[PET-MAD, anharmonic (SCPH), at 300 K, on a structure that the potential relaxed and DFT didn't] Ni5CaSi3 (Cmcm), temperature: 300: volume at room temperature from SCPH with a machine-learned potential = 13.74 Å³ per atom, S_vib (300 K, SCPH, MLIP) = 227.7 J/(mol K)
[PET-OMat, anharmonic (SCPH), at 300 K, on a structure that the potential relaxed and DFT didn't] PtCa2Te (R-3m), temperature: 300: volume at room temperature from SCPH with a machine-learned potential = 29.26 Å³ per atom, S_vib (300 K, SCPH, MLIP) = 178.4 J/(mol K)
[PET-OMAD, anharmonic (SCPH), at 300 K (on a structure that the potential relaxed and DFT didn't)] SrBr2 (Fm-3m), temperature: 300: volume at room temperature from SCPH with a machine-learned potential = 33.28 Å³ per atom, S_vib (300 K, SCPH, MLIP) = 141.6 J/(mol K); vs observed: SrBr2 (P4/n): volume 32.08 Å³/atom (diffraction), standard entropy 32.3 cal/(mol K) (single crystal, 298 K)
[PET-MAD, anharmonic (SCPH), at 300 K, on a structure that the potential relaxed and DFT didn't] Zr2ON2 (C2/m), temperature: 300: volume at room temperature from SCPH with a machine-learned potential = 12.26 Å³ per atom, S_vib (300 K, SCPH, MLIP) = 89.0 J/(mol K)
[PET-OMat, anharmonic (SCPH), at 300 K (on a structure that the potential relaxed and DFT didn't)] V2YCsO7 (R3m), temperature: 300: volume at room temperature from SCPH with a machine-learned potential = 20.75 Å³ per atom, S_vib (300 K, SCPH, MLIP) = 278 J/(mol K)
[PET-OMAD, anharmonic (SCPH), at 300 K, on a structure that the potential relaxed and DFT didn't] Y2HgS4 (Fd-3m), temperature: 300: volume at room temperature from SCPH with a machine-learned potential = 24.90 Å³ per atom, S_vib (300 K, SCPH, MLIP) = 236.6 J/(mol K)
[PET-OMat, anharmonic (SCPH), at 300 K, on a structure that the potential relaxed and DFT didn't] Cu3Ba4Si20 (Pm-3n), temperature: 300: volume at room temperature from SCPH with a machine-learned potential = 20.82 Å³ per atom, S_vib (300 K, SCPH, MLIP) = 753 J/(mol K)